First-principles data

HfZrNi2Au2Al2 in P-3m1 (2 + 2 superlattice) was studied in DFT-PBEsol, where its theoretical band gap equals 0.00 eV.

Within DFT (LDA), trigonal TaZrC₂ in P3̄m1, no. 164 is found to have a theoretical band gap of 0.00 eV.

hexagonal PbAgTb in P6₃mc, no. 186 was studied in DFT-HSE06 (remark: 4f levels left out), where its theoretical band gap equals 0.00 eV.

wurtzite ZnS in P63mc was studied in DD-RSH-CAM with spin-orbit coupling, where its theoretical band gap equals 4.12 eV. In experiments on it, the band gap is 3.91 eV (2H, 2 K, gap at Gamma).

Within HSE06+D3(BJ), Sb4Se4I3Cl in Cm is found to have a theoretical band gap of 1.13 eV.

the tetragonal Co₄RuZr₅ (110) surface in P4/mmm, no. 123 (4.5 Å film) was studied in DFT-PBEsol, where its theoretical band gap equals 0.00 eV.

Within DFT-HSE06, beta-tin monosulfide (+1% biaxial strain in the (010) plane) is found to have a theoretical band gap of 0.94 eV. Experimentally, unstrained SnS (orthorhombic (GeS-type, Pnma)) has a band gap of 1.16 eV (single crystal, 20 K, x-polarised optical absorption).

Within DFT-PBEsol, the rhombohedral Cu₂Co₅ (112̄0) surface in R3̄m, no. 166 (3.7 Å film) is found to have a theoretical band gap of 0.00 eV.

Within DFT-HSE06, cubic PaCoBa₂O₆ in Fm3̄m, no. 225 is found to have a theoretical band gap of 4.40 eV.

trigonal RhNaKCl₆ in P312, no. 149 was studied in DFT-HSE06, where its theoretical band gap equals 1.29 eV.

Within DFT-HSE06, orthorhombic AgNdBaS₃ in Cmcm, no. 63 (remark: 4f levels left out) is found to have a theoretical band gap of 2.43 eV.

BiScO2S in P4mm was studied in DFT-HSE06, where its theoretical band gap equals 2.54 eV.

Within DFT-HSE06, orthorhombic PdK₂BrCl₃ in Amm2, no. 38 is found to have a theoretical band gap of 2.73 eV.

hexagonal GaInO₃ in P6₁, no. 169 (-1% uniaxial strain along [0001]) was studied in HSEsol, where its theoretical band gap equals 3.55 eV. In experiments on unstrained GaInO3 (β-Ga2O3 type, C2/m), the band gap is 3.3 eV (approximate).

the tetragonal Sn₂Ni₄Ca (101) surface in I4/mcm, no. 140 (13.6 Å film) was studied in HSEsol, where its theoretical band gap equals 0.00 eV.

tetragonal InLaMg₂Si in I4mm, no. 107 was studied in SCAN, where its theoretical band gap equals 0.00 eV.

monoclinic Pt₂MgSr₈ in C2/m, no. 12 was studied in DFT-r2SCAN, where its theoretical band gap equals 0.00 eV.

Within HISS, K2HSeI in P21/m is found to have a theoretical band gap of 4.54 eV.

monoclinic Pb₂SrK₂Se₄ in C2/m, no. 12 was studied in r²SCAN0, where its theoretical band gap equals 2.41 eV.

Within DFT-HSE06, monoclinic K₄P₄O₈N₄H₄·4H₂O in P2₁/c, no. 14 is found to have a theoretical band gap of 6.00 eV.

rhombohedral Sn₃AsO₄F₃ in R3, no. 146 was studied in DD-r²SCANH, where its theoretical band gap equals 5.87 eV.

Within DFT-HSE06, monoclinic Ta₂BaSe₂S₄ in Cm, no. 8 (at 2 GPa) is found to have a theoretical band gap of 1.66 eV.

Within DFT-r2SCAN, a (010) film of InSn5 (about 14 Å thick ({110} on the underlying tetragonal axes), with Ge for the outermost Sn) is found to have a theoretical band gap of 0.00 eV.

Within DFT-HSE06, trigonal TcMgF₆ in P3̄1c, no. 163 is found to have a theoretical band gap of 4.48 eV.

tetragonal potassium manganese chloride in P4/mbm, no. 127 was studied in GW (G₀W₀@r²SCAN), where its theoretical band gap equals 6.29 eV.

Within r²SCANh, tetragonal ordered Hg₀.₇₅Zn₀.₂₅Se in I4̄2m, no. 121 is found to have a theoretical band gap of 0.35 eV.

Within r²SCAN+U, tetragonal MnCeLi₂O₄ in I4̄m2, no. 119 is found to have a theoretical band gap of 1.39 eV.

Within DFT-HSE06, RbK2CrF8 in P2/m is found to have a theoretical band gap of 3.38 eV.

Within DFT-HSE06, monoclinic Y₅PS₅ in C2/m, no. 12 is found to have a theoretical band gap of 0.00 eV.

tetragonal plutonium diselenide in P4/nmm, no. 129 was studied in DFT-HSE06, where its theoretical band gap equals 0.00 eV.

monoclinic OsTlCsCl₆ in C2, no. 5 was studied in DFT-HSE06, where its theoretical band gap equals 1.42 eV.

monoclinic PbZr₂GeS₆Se₂ in Cm, no. 8 (at 4.5 GPa) was studied in HSE06+D3(BJ), where its theoretical band gap equals 0.91 eV.